Computed values

According to PBE, beta-Co has an elastic stiffness c12 of 181.3 GPa, an elastic stiffness c44 of 148.6 GPa, a maximum spin magnetic moment on a single atom of 1.648 μ_B, a Poisson's ratio (Voigt–Reuss–Hill average) of 0.301, an isotropic aggregate V_P of 6.267 km s⁻¹ and an aggregate shear-wave velocity V_S of 3.346 km s⁻¹. When it is measured, the C12 is 160 GPa (298 K), the C44 is 92 GPa (298 K) and the Poisson's ratio is 0.337 (β (fcc), 298 K). When Co (cubic close-packed (fcc), nanocrystalline, Fm-3m) is measured, the ordered moment is 1.8 μB (film, 21.6 nm, for Co, 300 K, SQUID magnetometry). When Co (hcp, P63/mmc) is measured, the longitudinal speed of sound is 5730 m/s (293 K) and the transverse speed of sound is 3037 m/s, or 3.037 km/s (polycrystal).